Computed values

r2SCAN+rVV10 shifted to the HSE06 gap gives orthorhombic CrNiCs2S4 [Fddd] a refractive index at long wavelengths of 2.56, an electronic permittivity of 6.55, a refractive index at 589 nm of 3.04, a birefringence at long wavelengths of 0.757, a birefringence at 589 nm of 2.285 and an onset of direct absorption at 1 per μm of 1.18 eV. r2SCAN+rVV10 shifted to the HSE06 gap gives monoclinic InAgCl5 [C2/c] a refractive index at long wavelengths of 2.09, an electronic permittivity of 4.35, a refractive index at 589 nm of 2.47, a birefringence at long wavelengths of 0.441, a birefringence at 589 nm of 0.789 and an onset of direct absorption at 1 per μm of 1.63 eV. r2SCAN shifted to the HSE06 gap gives rhombohedral WSrBa2O6 [R-3] a refractive index at long wavelengths of 2.03, an electronic permittivity of 4.11, a refractive index at 589 nm of 2.08, a birefringence at long wavelengths of 0.016, a birefringence at 589 nm of 0.017 and a Abbe number of 28. r2SCAN shifted to the HSE06 gap predicts that Sr3Gd4O9 [R3] has a refractive index at long wavelengths of 1.90, an electronic permittivity of 3.62, a refractive index at 589 nm of 1.94, a birefringence at long wavelengths of 0.005, a birefringence at 589 nm of 0.007 and a Abbe number of 38. r2SCAN+rVV10 shifted to the HSE06 gap gives orthorhombic SmSeCl [Pmmn] a refractive index at long wavelengths of 2.20, an electronic permittivity of 4.85, a refractive index at 589 nm of 2.32, a birefringence at long wavelengths of 0.268, a birefringence at 589 nm of 0.356 and a Abbe number of 13. r2SCAN+U shifted to the HSE06 gap gives Li2MnGe3O8 [R-3m] a refractive index at long wavelengths of 1.81, an electronic permittivity of 3.26, a refractive index at 589 nm of 1.83, a birefringence at long wavelengths of 0.012, a birefringence at 589 nm of 0.011 and a Abbe number of 49. r2SCAN+rVV10 shifted to the HSE06 gap gives C22H20N4O6 [P-1] a refractive index at long wavelengths of 1.84, an electronic permittivity of 3.40, a refractive index at 589 nm of 1.94, a birefringence at long wavelengths of 0.674, a birefringence at 589 nm of 0.855 and an onset of direct absorption at 1 per μm of 3.45 eV. r2SCAN+U shifted to the HSE06 gap gives trigonal CrMgCsF6 [P312] a refractive index at long wavelengths of 1.43, an electronic permittivity of 2.03, a refractive index at 589 nm of 1.43, a birefringence at long wavelengths of 0.008, a birefringence at 589 nm of 0.008 and a Abbe number of 79. r2SCAN+rVV10 shifted to the HSE06 gap gives Ag2GeSiSe4 [Pmn21] a refractive index at long wavelengths of 2.93, an electronic permittivity of 8.58, a refractive index at 589 nm of 3.61, a birefringence at long wavelengths of 0.689, a birefringence at 589 nm of 1.684 and an onset of direct absorption at 1 per μm of 2.27 eV. r2SCAN shifted to the HSE06 gap predicts that rhombohedral NpCs6O6 [R-3] has a refractive index at long wavelengths of 1.83, an electronic permittivity of 3.35, a refractive index at 589 nm of 1.86, a birefringence at long wavelengths of 0.014, a birefringence at 589 nm of 0.017 and a Abbe number of 32. r2SCAN+rVV10 shifted to the HSE06 gap predicts that trigonal NpCaNaCl6 [P-31c] has a refractive index at long wavelengths of 1.68, an electronic permittivity of 2.81, a refractive index at 589 nm of 1.70, a birefringence at long wavelengths of 0.049, a birefringence at 589 nm of 0.056 and a Abbe number of 43. r2SCAN+U shifted to the HSE06 gap gives monoclinic FeNa4SbO6 [C2] a refractive index at long wavelengths of 1.82, an electronic permittivity of 3.31, a refractive index at 589 nm of 1.86, a birefringence at long wavelengths of 0.081, a birefringence at 589 nm of 0.095 and a Abbe number of 25. r2SCAN+rVV10 shifted to the HSE06 gap predicts that Cs2NaZrI6 [C2/m] has a refractive index at long wavelengths of 1.97, an electronic permittivity of 3.89, a refractive index at 589 nm of 1.95, a birefringence at long wavelengths of 0.026, a birefringence at 589 nm of 0.110 and an onset of direct absorption at 1 per μm of 1.47 eV. r2SCAN shifted to the HSE06 gap gives rhombohedral WHo6O12 [R-3] a refractive index at long wavelengths of 2.02, an electronic permittivity of 4.08, a refractive index at 589 nm of 2.06, a birefringence at long wavelengths of 0.040, a birefringence at 589 nm of 0.042 and a Abbe number of 32. r2SCAN+rVV10 shifted to the HSE06 gap predicts that epsilon-GaTe has a refractive index at long wavelengths of 2.98, an electronic permittivity of 8.88, a refractive index at 589 nm of 3.36, a birefringence at long wavelengths of 0.117, a birefringence at 589 nm of 0.136 and an onset of direct absorption at 1 per μm of 1.96 eV. When GaTe (C2/m) is measured, the electronic permittivity is 6.2. r2SCAN shifted to the HSE06 gap gives monoclinic Zr2La2O7 [C2/m] a refractive index at long wavelengths of 1.86, an electronic permittivity of 3.44, a refractive index at 589 nm of 1.89, a birefringence at long wavelengths of 0.031, a birefringence at 589 nm of 0.033 and a Abbe number of 40. r2SCAN+U shifted to the HSE06 gap predicts that olivine NiLiPO4 has a refractive index at long wavelengths of 1.71, an electronic permittivity of 2.93, a refractive index at 589 nm of 1.73, a birefringence at long wavelengths of 0.022, a birefringence at 589 nm of 0.022 and a Abbe number of 60. As measured, it has a refractive index of 1.709 (single crystal, at 632.8 nm, middle principal value, Brewster angle). r2SCAN+U shifted to the HSE06 gap predicts that orthorhombic MoSc3O7 [C2221] has a refractive index at long wavelengths of 2.30, an electronic permittivity of 5.28, a refractive index at 589 nm of 2.35, a birefringence at long wavelengths of 0.136, a birefringence at 589 nm of 0.186 and an onset of direct absorption at 1 per μm of 1.87 eV. r2SCAN+U shifted to the HSE06 gap predicts that TiTaO4 [Cmm2] has a refractive index at long wavelengths of 2.32, an electronic permittivity of 5.38, a refractive index at 589 nm of 2.09, a birefringence at long wavelengths of 0.211, a birefringence at 589 nm of 0.607 and an onset of direct absorption at 1 per μm of 1.81 eV. r2SCAN shifted to the HSE06 gap + spin-orbit coupling gives monoclinic Bi2Ag2NaRb3 [Pm] a refractive index at long wavelengths of 3.00, an electronic permittivity of 8.99, a refractive index at 589 nm of 3.67, a birefringence at long wavelengths of 0.573, a birefringence at 589 nm of 1.315 and an onset of direct absorption at 1 per μm of 1.19 eV. r2SCAN shifted to the HSE06 gap gives trigonal Pb2Rb2Si2O7 [P-3m1] a refractive index at long wavelengths of 1.85, an electronic permittivity of 3.41, a refractive index at 589 nm of 1.89, a birefringence at long wavelengths of 0.057, a birefringence at 589 nm of 0.073 and a Abbe number of 25. r2SCAN+U shifted to the HSE06 gap predicts that rhombohedral BaNi3V2O10H2 [R-3m] has a refractive index at long wavelengths of 2.01, an electronic permittivity of 4.03, a refractive index at 589 nm of 2.06, a birefringence at long wavelengths of 0.051, a birefringence at 589 nm of 0.049 and a Abbe number of 24. r2SCAN+U shifted to the HSE06 gap predicts that MgMn2(PO4)2 [C2] has a refractive index at long wavelengths of 1.69, an electronic permittivity of 2.85, a refractive index at 589 nm of 1.70, a birefringence at long wavelengths of 0.008, a birefringence at 589 nm of 0.008 and a Abbe number of 60. r2SCAN shifted to the HSE06 gap predicts that trigonal TmDy2N3 [P-3m1] has a refractive index at long wavelengths of 3.03, an electronic permittivity of 9.21, a refractive index at 589 nm of 2.97, a birefringence at long wavelengths of 0.003, a birefringence at 589 nm of 0.009 and an onset of direct absorption at 1 per μm of 1.35 eV. r2SCAN+rVV10 shifted to the HSE06 gap predicts that monoclinic PdBa2Cl6 [P21/c] has a refractive index at long wavelengths of 1.87, an electronic permittivity of 3.48, a refractive index at 589 nm of 1.93, a birefringence at long wavelengths of 0.070, a birefringence at 589 nm of 0.072 and a Abbe number of 17. r2SCAN shifted to the HSE06 gap gives monoclinic CeK2O3 [C2/m] a refractive index at long wavelengths of 1.86, an electronic permittivity of 3.45, a refractive index at 589 nm of 1.91, a birefringence at long wavelengths of 0.099, a birefringence at 589 nm of 0.117 and a Abbe number of 24. r2SCAN shifted to the HSE06 gap gives orthorhombic Al2CaKF9 [C2221] a refractive index at long wavelengths of 1.39, an electronic permittivity of 1.94, a refractive index at 589 nm of 1.40, a birefringence at long wavelengths of 0.002, a birefringence at 589 nm of 0.002 and a Abbe number of 130. r2SCAN+U shifted to the HSE06 gap predicts that tetragonal U2Cs3SCl10 [I4/mmm] has a refractive index at long wavelengths of 2.05, an electronic permittivity of 4.18, a refractive index at 589 nm of 1.71, a birefringence at long wavelengths of 0.785, a birefringence at 589 nm of 0.304 and an onset of direct absorption at 1 per μm of 1.14 eV. r2SCAN+U shifted to the HSE06 gap gives Fr2TlCoF6 [Immm] a refractive index at long wavelengths of 1.73, an electronic permittivity of 2.98, a refractive index at 589 nm of 1.78, a Abbe number of 15, an onset of direct absorption at 1 per μm of 2.86 eV and a calculated onset above band gap of 0.03 eV. r2SCAN+rVV10 shifted to the HSE06 gap predicts that rhombohedral TiBi3Ag3Se8 [R-3m] has a refractive index at long wavelengths of 4.23, an electronic permittivity of 17.9, a refractive index at 589 nm of 4.39, a birefringence at long wavelengths of 0.765, a birefringence at 589 nm of 0.269 and an onset of direct absorption at 1 per μm of 1.01 eV. r2SCAN+rVV10 shifted to the HSE06 gap gives triclinic Cd2CP2O6Cl2·5H2O [P-1] a refractive index at long wavelengths of 1.64, an electronic permittivity of 2.70, a refractive index at 589 nm of 1.66, a birefringence at long wavelengths of 0.072, a birefringence at 589 nm of 0.077 and a Abbe number of 58. r2SCAN+U shifted to the HSE06 gap gives tetragonal InFeLiF6 [P42nm] a refractive index at long wavelengths of 1.51, an electronic permittivity of 2.27, a refractive index at 589 nm of 1.52, a birefringence at long wavelengths of 0.024, a birefringence at 589 nm of 0.027 and a Abbe number of 57.